Simulation summary

[r²SCAN] CsK(BH4)2 [R-3m]: formation energy relative to the convex hull = 2 meV atom⁻¹, cohesive energy = 3.17 eV per atom, crystallographic density D_x = 1.99 g/cm^3
[vdW-DF-C09] BaCoO2 [#152], neutral point defect H_i, 36-atom cell, chemical potentials of the pure elements (remark: doubtful: it includes the strain energy of another functional's geometry): E_form = -0.6 eV
[r²SCAN+rVV10] AgHg2BSe4 [#82]: crystallographic density D_x = 7.30 g/cm^3, decomposition energy ΔE_d (compound minus competing phases) = 49 meV atom⁻¹, cohesive energy = 2.87 eV per atom
[HSE12s] delafossite PdCoO2 [R-3m], +1.5% uniaxial strain along [0001]: computed band gap E_g = 0.0 eV [measured: unstrained PdCoO2 (delafossite, R-3m): band gap 0 eV (metallic, no gap)]
[r²SCAN+rVV10] C12H10Mn2N4O10 [P21/c]: effective mass of electrons at an angle of 4° to the normal of the (100) plane = 12 m_e, b-axis electron effective mass = 15 m_e, electron effective mass at 4° from the c axis = 29 m_e
[r²SCAN] MgIr2Zn3Si2 [#156] (remark: metallic, and in good metals electrons carry most of the heat): B/G = 2.05, longitudinal wave velocity = 5.24 km/s, shear wave velocity = 2.85 km/s, average acoustic velocity = 3.18 km/s, Debye temperature T_D = 383 K, glass limit of κ_lat = 1.0 W/(m·K)
[r²SCAN+rVV10] RbPSeS2 [#71]: E_f = -0.8 eV per atom
[HSE] ZnCdHg2SeS2Te [#6]: computed band gap E_g = 0.5 eV
[r²SCAN] LaAuInGa [F-43m]: orbital-resolved DOS at E_F for La 5d (eV⁻¹ per La atom) = 0.37, orbital-resolved DOS at E_F for La 4f (eV⁻¹ per La atom) = 0.12, orbital-resolved DOS at E_F for Au 5d (eV⁻¹ per Au atom) = 0.069, orbital-resolved DOS at E_F for In 5s (eV⁻¹ per In atom) = 0.053, orbital-resolved DOS at E_F for In 5p (eV⁻¹ per In atom) = 0.23, orbital-resolved DOS at E_F for Ga 4s (eV⁻¹ per Ga atom) = 0.063
[r²SCAN] La2Mn2Se5 [#46]: Néel point = 195 K, mean-field critical temperature = 297 K, Curie-Weiss temperature θ_CW = -306 K, spin-wave bandwidth = 38 meV, fastest spin-wave speed = 12 km/s
[r²SCAN+rVV10] amorphous P2O5 (remark: a learned potential made the glass): mass density ρ_m = 2.47 g/cm^3
[r²SCAN] LaRhP [I41md]: unscreened Drude plasma frequency ħω_p = 3.21 eV, unscreened plasma energy (minimum over polarisation directions) = 2.69 eV, lowest-energy plasmon = 14.32 eV, percentage of solar radiation absorbed by an opaque slab = 50 %, luminous transmittance of a 10 nm thick film = 26 %, bandwidth of hyperbolic dispersion = 0.00 eV
[r²SCAN+rVV10] La5BiSb4 [R-3m] (remark: metallic, and in good metals electrons carry most of the heat): B/G = 1.72, longitudinal wave velocity = 3.90 km/s, shear wave velocity = 2.23 km/s, average acoustic velocity = 2.48 km/s, Debye temperature T_D = 225 K, glass limit of κ_lat = 0.43 W/(m·K)
[r²SCAN] BaHgIn3 [#107]: mean atoms-in-molecules (AIM) basin volume for Ba = 29.7 Å3, mean atoms-in-molecules (AIM) basin volume for Hg = 31.4 Å3, mean atoms-in-molecules (AIM) basin volume for In = 28.7 Å3
[r²SCAN] Hf3Au4Ge2 [#189]: Ge 4p orbital occupancy per atom = 3.3, occupied Ge 4p band centre relative to E_F = -4.18 eV
[r²SCAN] Cu3Ag2Al8 [Cmmm]: 450 nm reflectance = 66 %, 550 nm reflectance = 60 %, 633 nm reflectance = 51 %, 650 nm reflectance = 49 %